DFT results

At the HSE06 level, Pb₃TiSn₂O₉ (No. 156) shows a calculated widest gap near the Fermi level of 3.880 eV and a calculated gap between filled and empty levels of 3.880 eV.
According to HSE06, Fe₉O₁₀ (No. 2) has a calculated band gap of 1.79 eV.
When SrO2 (I4/mmm) is measured, the formation enthalpy is -641.42 kJ/mol (298 K). According to r2SCAN, strontium peroxide (SrO₂) (No. 139) has a formation energy of -2.09 eV per atom.
According to r2SCAN+rVV10, La2TeS2 (P-3m1) (remark: without LO-TO splitting) has a highest zone-center phonon of 254 cm⁻¹.
At the r2SCAN level, Th₂CoAu (No. 11) shows an absorption of a small sphere in water (400 to 700 nm) of 15 μm²/μm³ and an absorption of a small sphere in water (700 to 1350 nm) of 4.4 μm²/μm³.
According to Boltzmann equation in r2SCAN+rVV10, SrIn₂As₂ (No. 194) (remark: without scattering by electrons) has a ratio of the best direction's lattice thermal conductivity to the worst's at 300 K by the Boltzmann equation in r2SCAN of 1.36, a lattice thermal conductivity in its worst direction at 300 K by the Boltzmann equation in r2SCAN of 4.38 W/(m K) and a mean lattice thermal conductivity in r2SCAN with dispersion forces at 300 K of 5.4 W/(m K).
According to r2SCAN, the (10-11) surface of L11 PtCu (R-3m) (ending in half a plane of Pt over Cu) has a tensile surface stress averaged over directions of 2.0 N/m.
According to r2SCAN with HSE06's shift, indium zinc tin hafnium oxide glass (Zn/(In+Zn+Sn+Hf) = 0.27, Sn/(In+Zn+Sn+Hf) = 0.26, Hf/(In+Zn+Sn+Hf) = 0.12) (remark: a learned potential made the glass) has a refractive index at 633 nm of 2.087.
According to r2SCAN, Lu₂Te₄O₁₁ (No. 15) has a bulk over shear modulus of 1.51, a longitudinal sound speed of 4.16 km/s, a transverse sound speed of 2.47 km/s, a mean sound speed of 2.73 km/s, a Debye temperature of 337 K and a minimum lattice thermal conductivity of 0.87 W/(m K).
According to r2SCAN, the ZnPtAsO₆ (0001) surface (No. 163) (terminated by a half layer of Zn, with 3 O beneath) has a surface energy of 0.53 J/m².
According to HSE06, ordered Ba₀.₈Sr₀.₂Cl₂ (No. 87) has a calculated least direct gap of 6.79 eV and a calculated band gap with spin-orbit coupling of 6.79 eV.
According to r2SCAN+rVV10 with HSE06 band edges, Li_Ca in CaB₅O₈(OH)·H₂O (No. 14) (remark: further charges may be stable) has a zero phonon line (electron capture at charge 0) of 5.33 eV, a relaxation energy (electron capture at charge 0) of 3.25 eV, a mean phonon energy (electron capture at charge 0) of 80 meV, a lower bound on the Huang Rhys factor (electron capture at charge 0) of 40.6, a classical barrier to nonradiative capture (electron capture at charge 0) of 0.33 eV and an emission peak if radiative (electron capture at charge 0) of 2.08 eV.
According to r2SCAN+rVV10, Na4Ca2SnAs4 (Cc) has a nearest neighbours (Sn–As) of 2.56 Å, a nearest neighbours (Na–As) of 2.84 Å and a nearest neighbours (Ca–As) of 2.95 Å.
In experiments on NbSbO4 (Pna21), the band gap is 3.1 eV (powder, diffuse reflectance) and the band gap is 3.12 eV (powder). According to GW (G0W0 from r2SCAN), stibiocolumbite (NbSbO₄) has a calculated least direct gap of 4.30 eV, a quasiparticle weight at valence top of 0.77, a quasiparticle weight at conduction bottom of 0.78, a calculated band gap with spin-orbit coupling of 4.12 eV and a calculated least direct gap with spin-orbit coupling of 4.29 eV.
At the r2SCAN level, YFeCo (No. 74) shows a field gradient Vzz (Y) of -2.04 ×10²¹ V/m², a field gradient's asymmetry (Y) of 0.64, a field gradient Vzz (Fe) of -3.52 ×10²¹ V/m², a field gradient's asymmetry (Fe) of 0.33, a field gradient Vzz (Co) of -3.74 ×10²¹ V/m² and a field gradient's asymmetry (Co) of 0.78.
At the r2SCAN+SOC level, RaMgPH (No. 156) shows a calculated band gap of 2.34 eV.
At the r2SCAN level, As₂Te₂O₉ (No. 9) shows a mean longitudinal polar phonon of 62 meV.
At the r2SCAN level, ordered Zn₀.₈₇₅Hg₀.₁₂₅Se₀.₈₇₅Te₀.₁₂₅ (No. 156) shows a calculated band gap of 0.64 eV.
According to r2SCAN, YZrRh₂ (No. 123) has an electrons per atom (filled shells, Y 4d) of 2.1, a band centre from the Fermi level (filled shells, Y 4d) of -2.96 eV, an electrons per atom (filled shells, Zr 4d) of 2.8, a band centre from the Fermi level (filled shells, Zr 4d) of -2.81 eV, an electrons per atom (filled shells, Rh 4d) of 8.4 and a band centre from the Fermi level (filled shells, Rh 4d) of -2.90 eV.
At the r2SCAN + SOC level, hole transport in ordered GeSe₀.₂₅S₀.₇₅ (No. 6) (remark: The undoped crystal's own electrons and holes change the coefficient by 10 μV/K or more up to 10¹⁹ per cm³ at 900 K, and the second set's often at heavier doping and lower temperature too. Those values hang on the gap, and on giving electrons and holes the same relaxation time. r2SCAN usually makes a gap too narrow. HSE06 gives these bands a gap of 1.05 eV) shows a highest power factor over relaxation time (300 K) of 21 ×10¹⁰ W/(m K² s), a highest power factor over relaxation time (600 K) of 58 ×10¹⁰ W/(m K² s) and a highest power factor over relaxation time (900 K) of 92 ×10¹⁰ W/(m K² s).
At the DD-r2SCANH with spin-orbit coupling level, Na₂WTe₄O₁₂ (No. 15) shows an excess of the least direct gap over the band gap by DD-r2SCANH of 0.02 eV.
At the r2SCAN level, Ga2Si2O7 (P21/c) shows a volume of 11.0 Å³ per atom.
At the r2SCAN+SOC level, BaYIn₂ (No. 123) shows a density of states within about 0.2 eV of the Fermi level of 0.641 states/eV per atom and a mean Fermi velocity of 4.801 10⁵ m/s.
According to r2SCAN, HfNb (No. 129) has a colour CIELAB (L*) of 78, a colour CIELAB (a*) of 5, a colour CIELAB (b*) of 6 and a colour CIELAB (C*) of 8.
According to derived from HSE06, and from the study of self-trapping (r2SCAN+rVV10, with the carrier's self-interaction removed), with any spin-orbit correction, Cs₂LiSbBr₆ (No. 225) has a calculated band gap, with any spin-orbit shift, less the depth of the self-trapped hole's level of 1.65 eV.
At the r2SCAN level, LaAu₂Ge₂ (No. 139) shows a volume of 21.0 Å³ per atom.
At the r2SCAN level, Ti3Nb3Ge2 (R32) shows a plasma frequency of 3.37 eV, a rms Fermi velocity of 2.48 ×10⁵ m/s, a resistivity times mean free path of 11.6 ×10⁻¹⁶ Ω m², a lowest plasma frequency of 3.35 eV, a highest plasma frequency of 3.43 eV and a resistivity times mean free path along best axis of 11.1 ×10⁻¹⁶ Ω m².
According to r2SCAN+U, VO2 (Pbca) has an elastic constant (C11) of 286 GPa, an elastic constant (C12) of 170 GPa, an elastic constant (C13) of 148 GPa, an elastic constant (C22) of 329 GPa, an elastic constant (C23) of 173 GPa and an elastic constant (C33) of 343 GPa.
According to HSE06, AgMn(SeO₄)₂ (No. 2) has a calculated least direct gap of 3.04 eV.
At the r2SCAN level, ordered LiTa₀.₇₅Nb₀.₂₅O₃ (No. 146) shows a rms displacement along one axis (Ta, 0 K) of 2.7 pm and a rms displacement along one axis (Ta, 300 K) of 5.6 pm.
At the r2SCAN+rVV10 level, BaMn₂Bi₂ (No. 139) (absolute temperature 300 K) shows a lattice thermal conductivity (a) of 1.9 W/(m K), a lattice thermal conductivity (b) of 1.9 W/(m K) and a lattice thermal conductivity (c) of 1.1 W/(m K).
At the HSE06 + SOC level, electron carriers in BaSr₅S₆ (No. 12) shows a Seebeck coefficient at 600 K (doping 1e+18 per cm³) of -585 μV/K, a Seebeck coefficient at 600 K (doping 1e+19 per cm³) of -388 μV/K, a Seebeck coefficient at 600 K (doping 1e+20 per cm³) of -198 μV/K and a Seebeck coefficient at 600 K (doping 1e+21 per cm³) of -56 μV/K.